tetragonal Pd₄S(100) covered by rutile IrO₂(100) / r²SCAN+rVV10 / ideal work of separation (W_sep) 2.23 J m-2 / shortest nearest-neighbour distance across the interface 1.99 Å / CPD 1.32 eV
YBiTe (I4/mmm) / HSE / calculated energy gap 0.00 eV
CaIn₂Se₄ (P4̄2m, no. 111) / HSE / incompressibility 27 GPa
Mn₂SiO₄ (I4̄2d, no. 122) / r²SCAN+U / incompressibility 108 GPa; vs expt.: Mn2SiO4 (olivine, Pnma): bulk modulus 127.88 GPa (single crystal, 298 K, isothermal, Hill average of single-crystal constants, resonance)
Na₂SiN₂ (Ibam, no. 72) / r²SCAN / average electron effective mass 0.39 m_e
BaNi2In2 (P4/nmm) / r²SCAN / real part of the dielectric function at 633 nm -6.4 / imaginary part of the relative permittivity at 633 nm 14
AuSnAsTe₃ (P2₁/m, no. 11) / r²SCAN+rVV10 / energy above the ground-state hull 97 meV/atom / E_coh 3.01 eV per atom / calculated density 7.68 g/cm^3 / ΔEf with SOC -0.026 eV per atom
BaCaZnSn (F4̄3m, no. 216) / r²SCAN / energy above the ground-state hull 158 meV/atom / E_coh 2.72 eV per atom / calculated density 4.71 g/cm^3 / ΔEf with SOC -0.504 eV per atom
ordered Ba₀.₇₅Sr₀.₂₅B₆ (P4/mmm, no. 123) / r²SCAN / absorptive part of the interband relative permittivity at 0.5 eV 0.01 / absorptive part of the interband relative permittivity at 0.75 eV 0.01 / absorptive part of the interband relative permittivity at 1 eV 0.03 / absorptive part of the interband relative permittivity at 1.25 eV 0.05 / absorptive part of the interband relative permittivity at 1.5 eV 0.11 / absorptive part of the interband relative permittivity at 2 eV 2.3
La₆MnBr₁₀ (P1̄, no. 2) / r²SCAN+rVV10 / average electron effective mass 21.00 m_e
Sr₃Pd₃Zn₂ (Cmcm, no. 63) / r²SCAN / calculated energy gap 0.00 eV
Cs2NaErCl6 (Fm-3m), Ba on Cs's site / r²SCAN+rVV10 with HSE06 band edges (remark: further charges may be stable; 4f levels left out) / trap level Et − Ev (+/0) 5.40 eV / trap depth Ec − Et (+/0) 1.32 eV
CaCl2-type PtO₂ / GW (G0W0 from r²SCAN) / calculated energy gap 1.49 eV; vs expt.: PtO2 (P-3m1): band gap 1.8 eV (nanostructure, quoted from Jin et al.)
ZrWV₂C₄ (C2/m, no. 12) / GGA-PBEsol (remark: without LO-TO splitting) / top zone-centre optical mode 701 cm^-1
YPS₄ (P1̄, no. 2) / r²SCAN+rVV10 / bulk-to-shear modulus ratio 1.84 / longitudinal elastic wave velocity (vl) 3.67 km s⁻¹ / speed of sound (transverse waves) 2.06 km s⁻¹ / Debye sound velocity vD 2.29 km s⁻¹ / Debye temperature (ΘD) 237 K / minimum lattice thermal conductivity 0.53 W/(m·K)
RuIr₅B₄ (C2/m, no. 12) / r²SCAN / absorptive part of the interband relative permittivity at 0.5 eV 50 / absorptive part of the interband relative permittivity at 0.75 eV 26 / absorptive part of the interband relative permittivity at 1 eV 17 / absorptive part of the interband relative permittivity at 1.25 eV 15 / absorptive part of the interband relative permittivity at 1.5 eV 17 / absorptive part of the interband relative permittivity at 2 eV 14
Y₃RuAl₃Ge₂ (P6̄2m, no. 189) / r²SCAN / mean Bader atomic volume of yttrium 15.6 Å^3 / mean Bader atomic volume of ruthenium 34.2 Å^3 / mean Bader atomic volume of aluminum 12.1 Å^3 / mean Bader atomic volume of germanium 30.4 Å^3
Mn₃SeI₇ (P3m1, no. 156) / r²SCAN+U+rVV10 / Mn 3d PDOS per atom integrated over occupied states 5.2 / normalized first moment of the occupied Mn 3d projected density of states about EF -4.26 eV / Se 4p PDOS per atom integrated over occupied states 4.6 / normalized first moment of the occupied Se 4p projected density of states about EF -2.58 eV / I 5p PDOS per atom integrated over occupied states 5.3 / normalized first moment of the occupied I 5p projected density of states about EF -2.12 eV
alpha-B / r²SCAN+rVV10 / calculated density 2.49 g/cm^3 / ΔE vs. competing phases 0 meV/atom / E_coh 6.30 eV per atom; vs expt.: B (phase not stated): cohesive energy 565 kJ/mol (sublimation enthalpy); B (α-rhombohedral, R-3m): density 2.45 g/cm³
Rb₂ScSi₄O₁₀F (I4/m, no. 87), hole carriers / HSE06 + SOC / maximum PF/τ at 300 K 9.3 ×10¹⁰ W/(m K² s) / maximum PF/τ at 600 K 11 ×10¹⁰ W/(m K² s) / maximum PF/τ at 900 K 10 ×10¹⁰ W/(m K² s)
CrTeSe (P3m1, no. 156) / r²SCAN+rVV10 / ħω_p 3.96 eV / √⟨v_F²⟩ 5.74 ×10⁵ m/s / resistivity–mean free path product (ρλ) 18.7 ×10⁻¹⁶ Ω m² / smallest intraband plasma frequency 2.61 eV / largest intraband plasma frequency 4.49 eV / electrical resistivity times electron mean free path (ρ·λ) for transport along the best axis 14.7 ×10⁻¹⁶ Ω m²
Na₂BeB₂O₅ (C2/c, no. 15), silicon atom occupying a boron lattice site / r²SCAN with HSE06 band edges / zero-phonon line for hole capture in charge state -1 4.33 eV / Franck-Condon shift dFC for capture of a hole by a center of charge -1 1.85 eV / mean phonon energy ħω for hole capture at q = -1 90 meV / lower-bound Huang-Rhys factor for capture of a hole by the defect with charge -1 20.5 / classical activation energy for non-radiative capture of a hole by the defect with charge -1 0.82 eV / vertical emission energy for radiative hole capture by the -1 state 2.47 eV
Bi3(Se2O5)(SeO3)3F (P21) / r²SCAN / mean Bader atomic volume of bismuth 17.8 Å^3 / mean Bader atomic volume of selenium 16.5 Å^3 / mean Bader atomic volume of oxygen 15.3 Å^3 / mean Bader atomic volume of fluorine 15.2 Å^3
K₆MnS₄ (P6₃mc, no. 186) / r²SCAN+rVV10 / incompressibility 26 GPa